Calculated properties

SrZn3Ga [I4mm, #107] by DFT-PBEsol (remark: without LO-TO splitting) → highest zone-center phonon frequency 184 cm-1
BiTe (bismuth monotelluride) [P-3m1, #164] by r2SCAN+rVV10 (remark: without LO-TO splitting) → highest zone-center phonon frequency 142 cm-1; vs experiment: BiTe (P-3m1): highest zone-centre phonon = 128 cm⁻¹ (film, Raman at room temperature)
SrAu5 [P6/mmm, #191] by DFT-r2SCAN → electron phonon coupling lambda 0.50, three lowest branches share of lambda 45 %, superconducting temperature 0.44 K, superconducting temperature anisotropic 0.48 K, superconducting temperature by McMillan's formula 0.50 K, superconducting temperature by Allen and Dynes formula 0.51 K
BaCa2LaIn4 [R-3m, #166] by DFT-r2SCAN → elastic constant (C11) 73.9 GPa, elastic constant (C12) 21.6 GPa, elastic constant (C13) 19.2 GPa, elastic constant (C33) 60.7 GPa, elastic constant (C44) 17.5 GPa, elastic constant (C14) -11.8 GPa
Ca2Zn4Ga3Sn [P-4m2] by DFT-r2SCAN → states at the Fermi level 0.29 per eV per atom
Rb2Pu2TiSe6 [C2/m] by r2SCAN+rVV10 → energy above hull 48 meV/atom, cohesive energy 4.38 eV/atom, density 5.68 g/cm³, formation energy with spin-orbit coupling -1.620 eV/atom
Rb2CeCrO4 [P-3m1, #164] by DFT-HSE06 → calculated band gap 0.65 eV
Y2AuSb4 [P-4m2, #115] by r2SCAN+rVV10 → nearest neighbours (Au–Sb) 2.68 Å, nearest neighbours (Sb–Sb) 3.09 Å, nearest neighbours (Y–Sb) 3.18 Å
ZrCuSiAs [P4/nmm, #129] by DFT-r2SCAN → plasma energy (a) 3.8 eV, plasma energy (c) 2.1 eV
Mn2PdCuSb2 [R3m, #160] by r2SCAN+SOC → magnetic anisotropy constant 0.22 MJ/m³, magnetic anisotropy energy 0.081 meV per magnetic atom, magnetic anisotropy field 0.62 T, magnetic hardness parameter 0.58, bound on the energy product 163 kJ/m³, spin magnetisation 0.90 T
Mg3Pd2Pt2 [C2/m, #12] by DFT-r2SCAN → mean interband ε2 from 800 to 2500 nm 34
GeSi3C3Sn [R3m, #160] by OFR2 → formation energy 0.34 eV/atom
amorphous gallium-germanium-tellurium (8 at.% Ga, 12 at.% Ge and 80 at.% Te) by a learned potential → density 5.433 g/cm³, number density 28.115 atoms/nm³, mean coordination 2.635
Ba12Pt5As [C2/m, #12] by r2SCAN+rVV10 → bulk modulus 16 GPa
Ba2InPaS6 [P21/c] by r2SCAN+rVV10 → mean Bader basin volume (Ba) 26.9 Å³, mean Bader basin volume (In) 14.7 Å³, mean Bader basin volume (Pa) 18.3 Å³, mean Bader basin volume (S) 29.5 Å³
NiAuF5 [C2/c, #15] by r2SCAN+U → electron density of states mass 18 m_e, effective density of conduction states at 300 K 1.9e+21 per cm³, distance to the next conduction band of its spin 0.01 eV, hole mass 5.2 m_e, hole density of states mass 12 m_e, effective density of valence states at 300 K 1e+21 per cm³
Sr6La2Al4O15 [Cc, #9], temperature: 300 by Boltzmann equation in PET-MAD, on a structure that the potential relaxed and DFT didn't → share of the heat-carrying phonons' scattering that is by four-phonon collisions at 300 K by the Boltzmann equation in a learned potential 16.8 %, free path beyond which half of the heat is carried at 300 K by the Boltzmann equation in a learned potential 5.3 nm, lattice thermal conductivity along a at 300 K by the Boltzmann equation in a learned potential 0.88 W/(m K), lattice thermal conductivity along c at 300 K by the Boltzmann equation in a learned potential 0.99 W/(m K)
Pt3HfTeSe7 [P3m1, #156], at 1 GPa by r2SCAN+rVV10 → volume 22.3 Å³/atom
cubic BeSe(110) deposited on cubic HfO2(110) by r2SCAN+rVV10 → work of separation 1.75 J/m², shortest distance across 1.59 Å, interface dipole 2.98 eV
Ra2LaBiO6 [R-3, #148] by DFT-r2SCAN → field gradient Vzz (Ra) 5.68 ×10²¹ V/m², field gradient's asymmetry (Ra) 0.00, field gradient Vzz (La) 2.21 ×10²¹ V/m², field gradient's asymmetry (La) 0.00, quadrupole coupling size (La) 11.0 MHz, highest NQR line (La) 2.35 MHz
Fm-3m Au(100) on P-43m Cu3TaTe4(100) by r2SCAN+rVV10 → shortest distance across 2.62 Å, interface dipole 1.18 eV
BaLaCu2Si2 [P-3m1, #164] by DFT-r2SCAN → colour CIELAB (L*) 68, colour CIELAB (a*) 16, colour CIELAB (b*) 10, colour CIELAB (C*) 19
YScAl3Si2 [Cm, #8] by DFT-r2SCAN → elastic constant (C44) 91.1 GPa, elastic constant (C55) 72.3 GPa, elastic constant (C66) 70.9 GPa, elastic constant (C15) 4.4 GPa, elastic constant (C25) 5.1 GPa, elastic constant (C35) 6.8 GPa
Ba2In5P5 [Pnma, #62] by r2SCAN+rVV10 shifted to the HSE06 gap → calculated onset above band gap 0.36 eV, onset of direct absorption at 10 per μm 2.10 eV, direct absorption at 589 nm 10 per μm, efficiency of an ideal solar cell 0.5 μm thick by direct absorption 20.8 %
Na2MgThTe4 [P2/m, #10] by r2SCAN+rVV10 → mean electron effective mass 0.72 m_e
monoclinic copper germanium sulfide, p-type transport by r2SCAN+SOC (remark: The undoped crystal's own electrons and holes change the coefficient by 10 μV/K or more up to 10¹⁹ per cm³ at 600 K and up to 10¹⁹ at 900 K, and the second set's often at heavier doping and lower temperature too. Those values, of which some even have their sign reversed, hang on the gap, and on giving electrons and holes the same relaxation time. r2SCAN usually makes a gap too narrow. HSE06 gives these bands a gap of 1.20 eV) → Seebeck coefficient at 300 K (doping 1e+18 per cm³) 559 μV/K, Seebeck coefficient at 300 K (doping 1e+19 per cm³) 363 μV/K, Seebeck coefficient at 300 K (doping 1e+20 per cm³) 188 μV/K, Seebeck coefficient at 300 K (doping 1e+21 per cm³) 74 μV/K
Zn3MnSe4 [I-42m], (001) surface, ending in half a plane of Zn over 2 Se by DFT-r2SCAN → moment within spheres of topmost atoms (Mn) 4.29 μB
SnGe5Si [P222_1, #17] by DFT-r2SCAN → net magnetic moment 0.00 μB/atom
SbTe2 [Cmce, #64] by r2SCAN+rVV10 → colour CIELAB (L*) 82, colour CIELAB (a*) -1, colour CIELAB (b*) 2, colour CIELAB (C*) 2
cubic LuMg(110) deposited on cubic SrF2(111) by r2SCAN+rVV10 → shortest distance across 2.12 Å, interface dipole 1.75 eV
Ti2Fe4GeSi [P4/mmm, #123] by DFT-PBEsol → formation energy -0.67 eV/atom
HfVMn4 [R3m, #160] by DFT-r2SCAN → permittivity at 633 nm (ε1) 4.4, permittivity at 633 nm (ε2) 28